Computed values

With r2SCAN+rVV10 with HSE06 band edges, we obtain for GaAs(110) on top of tetragonal GeO2(110) a valence-band edge of the film above that of the substrate of 2.60 eV and a conduction-band edge of the film above that of the substrate of 0.156 eV.
Calculations on wolframite-type nickel molybdate (P2/c) with LDA (remark: not the ground state) yield a magnetic moment of 0.33 Bohr magnetons per atom.
Calculations on Mg5Rh2Au (Pbam) with r2SCAN yield an ε1 at 633 nm of -2.9 and an ε″(633 nm) of 14.
With r2SCAN+U, we obtain for KFeF3 (Cmmm) a potassium 3p occupation number per atom of 6.0, a centroid of the occupied K 3p PDOS (E_VBM = 0) of -13.40 eV, an iron 3d occupation number per atom of 6.1, a centroid of the occupied Fe 3d PDOS (E_VBM = 0) of -3.35 eV, a fluorine 2p occupation number per atom of 5.8 and a centroid of the occupied F 2p PDOS (E_VBM = 0) of -5.23 eV.
Calculations on Sc2Mg2Rh (I4/mmm) with r2SCAN yield an rms Fermi velocity of 4.59 10⁵ m/s, a plasma frequency ωp along a of 4.27 eV, a plasma frequency along the b axis of 4.27 eV and a c-axis plasma frequency of 2.87 eV.
Calculations on Ba5Bi3F (I4/mcm) (at 300 K) with r2SCAN+rVV10 yield a 50% thermal conductivity accumulation frequency at 100 nm grain size of 30 cm^-1 and a 90% thermal conductivity accumulation frequency at 100 nm grain size of 84 cm^-1.
With HSE06, we obtain for Zr on Sc's site next to Zr on Sc's site in cubic Sc2O3 (Ia-3) an E_bind (positive means attraction) for Fermi level at the host's own trapped hole's level of -0.27 eV, an E_bind (positive means attraction) for EF at midgap of -0.27 eV, an E_bind (positive means attraction) for EF at the CBM of 0.00 eV and an E_bind (positive means attraction) for neutral pair from neutral constituents of 0.74 eV.
With r2SCAN with HSE06 band edges, we obtain for a Ni3Si/4H-SiC(000-1) stack (remark: this method failed its lab check) a Schottky barrier height for electrons of 1.26 eV and a Schottky barrier height for holes of 1.88 eV.
With HSE06 + SOC, we obtain for p-type transport in AgVF6 (P42/mcm) (remark: The holes are so heavy that they may hop rather than move in bands, which the calculation assumes) a peak relaxation-time-normalized power factor at 300 K of 12 ×10¹⁰ W/(m K² s), a peak relaxation-time-normalized power factor at 600 K of 12 ×10¹⁰ W/(m K² s) and a peak relaxation-time-normalized power factor at 900 K of 10 ×10¹⁰ W/(m K² s).
With HSE06, we obtain for Na3Cr3SnO8 (R-3m) a calculated smallest direct gap of 4.90 eV and a calculated band gap with SOC of 4.71 eV.
Calculations on chromium tribromide (R-3) with RPBE (remark: it relaxed far from the starting structure) yield a length of lattice vector a of 6.581 Å and a cell parameter along the c axis of 23.311 Å. As measured, it has a = 6.27, c = 18.269 Å (rhombohedral layered, 300 K, hexagonal setting, X-ray powder diffraction).
With r2SCAN, we obtain for LaPdCuAl2 (P4/nmm) an ε2^inter(0.5 eV) of 100, an ε2^inter(0.75 eV) of 45, an ε2^inter(1 eV) of 28, an ε2^inter(1.25 eV) of 21, an ε2^inter(1.5 eV) of 18 and an ε2^inter(2 eV) of 13.